Computed values

monoclinic rubidium barium oxide Rb$_2$BaO$_2$ (P2$_1$/c) by PBE0 → ε(0) 12
Ni2P2Se3S3 (P1) by r²SCAN+rVV10 → energy above the convex hull 5 meV atom⁻¹, cohesive energy E$_c$ 3.77 eV/atom, ρ 4.24 g/cm³
La3In4Ga2 (C2/m) by DFT (r2SCAN) → unscreened plasma frequency 3.02 eV, root-mean-square Fermi velocity 4.28 ×10⁵ m/s, ρλ 24.4 ×10⁻¹⁶ Ω m², lowest plasma frequency ω$_p$ 2.88 eV, highest plasma frequency ω$_p$ in any direction 3.20 eV, electrical resistivity times electron mean free path (ρ·λ) for transport along the best axis 21.8 ×10⁻¹⁶ Ω m²
monoclinic AlAsInP (Cm) by DFT (r2SCAN) → theoretical minimum direct band gap 1.567 eV
hexagonal Ba$_3$PSb$_2$ (P$\bar{6}$2m) by r²SCAN+rVV10 and r²SCAN → conduction-band Fröhlich electron–phonon coupling constant 0.768, conduction-band polaron binding energy 15 meV, electron polaron effective mass 0.24 m_e, hole Fröhlich parameter α$_h$ 1.04, binding energy E$_{pol}$ of a hole polaron 20 meV, hole polaron effective mass 0.80 m_e
rhombohedral Sc$_3$TiFe$_8$ intermetallic (R3m) by r²SCAN+SOC → magnetocrystalline anisotropy (MCA) -0.0007 meV per magnetic atom, spin-only magnetisation 0.92 T
tetragonal AgIn$_3$P$_2$Te$_2$ (P$\bar{4}$m2) by r²SCAN and r²SCAN+rVV10 → ε$_∞$ 10.4, ionic dielectric constant 2.56, n 3.22, birefringence 0.016, below-gap reflectance 0.276, high-frequency polarizability α$_∞$ 42.2 Å³ per formula unit
hexagonal As$_2$Ca$_2$In$_2$MnTe$_2$ (P6$_3$/mmc) by r²SCAN+rVV10 → maximum on-site magnetic moment 4.47 Bohr magnetons, magnetic polarization J 0.00 T, min(E$_{non}$-FM) − E$_{FM}$ -6 meV per magnetic atom
monoclinic lead actinium nickel oxide PbAc$_2$NiO$_6$ (C2/m) by r²SCAN+U → effective mass of electrons 0.44 m_e
RbNH2SO3 (Pbca) by DFT (r2SCAN) → mean atomic volume 13 Å³ per atom; vs expt.: volume = 13.11 Å³/atom (298 K, diffraction)
tetragonal V$_2$Ru intermetallic (I4/mmm) by DFT (r2SCAN) → V$_{zz}$ at the V nucleus 0.73 ×10²¹ V/m², asymmetry parameter η of the V EFG tensor 0.00, abs(C$_Q$) for V 0.912 MHz, highest pure quadrupole resonance frequency of vanadium 0.195 MHz, V$_{zz}$ at the Ru nucleus -1.92 ×10²¹ V/m², asymmetry parameter η of the Ru EFG tensor 0.00
monoclinic AgCl$_3$HRb (C2/m) by hybrid DFT (HSE06) → theoretical bandgap energy 4.3 eV
monoclinic MnRhPd$_6$ intermetallic (C2/m) by DFT (r2SCAN) → density of states at the Fermi level 0.97 per eV per atom
monoclinic lanthanum nitride La$_6$N$_5$ (C2/m) by r²SCAN, with independent particles → extinction coefficient k of the film at 193 nm 1.19, refractive index n of the film at 193 nm 2.20, layer thickness d (OD = 3, λ = 193 nm) 88 nm
tetragonal magnesium vanadium oxide MgV$_4$O$_9$ (P4/n) by r²SCAN+U → maximum on-site magnetic moment 0.71 Bohr magnetons, magnetic polarization J 0.00 T, min(E$_{non}$-FM) − E$_{FM}$ -3 meV per magnetic atom
rhombohedral BBrEu$_2$N$_2$ (R$\bar{3}$m) by DFT (r2SCAN) → theoretical E$_g$ (direct) 0.22 eV
KCuPuCl6 (P-1) by r²SCAN+U+rVV10 → magnetic polarization J 0.18 T, spin polarization at E$_F$ 100 %
trigonal calcium lead molybdenum oxide CaPbMo$_2$O$_8$ (P$\bar{3}$m1) by DFT (r2SCAN) → effective mass of electrons 1.70 m_e
orthorhombic TaNiRhIr intermetallic (Pmmm) by DFT (r2SCAN) → volume dependence of the magnetic moment, ∂ln m/∂ln V 2.06, bulk modulus B 283 GPa
a-O$_{66.67}$Zr$_{33.33}$, Br at an interstitial site by hybrid DFT (HSE06) (remark: this method missed its lab check; a learned potential made the glass) → standard deviation of the site distribution of vertical levels for the 0 to +1 transition, referenced to the valence band top 0.59 eV, standard deviation of the site distribution of vertical levels for the 0 to -1 transition, referenced to the valence band top 0.56 eV
orthorhombic potassium zirconium hydride K$_2$ZrH$_6$ (Ama2) by DFT (r2SCAN) → theoretical E$_g$ (direct) 3.66 eV
rhombohedral Cm$_2$AsSe (R$\bar{3}$m) by r²SCAN+rVV10 → unscreened plasma frequency 3.84 eV, root-mean-square Fermi velocity 5.98 ×10⁵ m/s, ρλ 20.9 ×10⁻¹⁶ Ω m², lowest plasma frequency ω$_p$ 3.70 eV, highest plasma frequency ω$_p$ in any direction 4.09 eV, electrical resistivity times electron mean free path (ρ·λ) for transport along the best axis 18.6 ×10⁻¹⁶ Ω m²
Fe7Co (Im-3m), Co and Fe on each other's sites, charge: 0 by DFT (r2SCAN) → E$_f$ (close antisite pair) -0.07 eV
ZnAl2Se4 (I-42m), +1% biaxial strain in the (110) plane by HISS → lowest q = 0 optical phonon frequency ν$_{opt}$ (minus sign if imaginary) 94.71 cm⁻¹